## Ca3Au2AgAl3 (P-62m)
SG4 results
formation energy: -0.50 eV per atom

## monoclinic GaBeNaCl4 (P2_1/m)
r2SCAN meta-GGA results
formation energy: -1.52 eV per atom

## monoclinic C10H12O4S (P2_1)
r²SCAN+rVV10 results
formation energy: -0.32 eV per atom

## trigonal Rh2ScSr4O9 (P321)
r2SCAN meta-GGA results
formation energy: -2.55 eV per atom

## monoclinic AuSbOS (P2_1)
r2SCAN meta-GGA results
formation energy: -0.64 eV per atom

## orthorhombic strontium metaplumbate
r2SCAN meta-GGA results
formation energy: -1.93 eV per atom
observed: formation enthalpy -949.4 kJ/mol (powder, 298.15 K, isoperibol solution calorimetry in 6M HCl)

## hexagonal CdLiKH4 (P6_3)
r2SCAN meta-GGA results
formation energy: -0.22 eV per atom

## monoclinic RuOsK2F12 (C2)
DFT (PBEsol) results
remark: doubtful: a missing or small moment may come from starting with too little spin, or none
formation energy: -2.01 eV per atom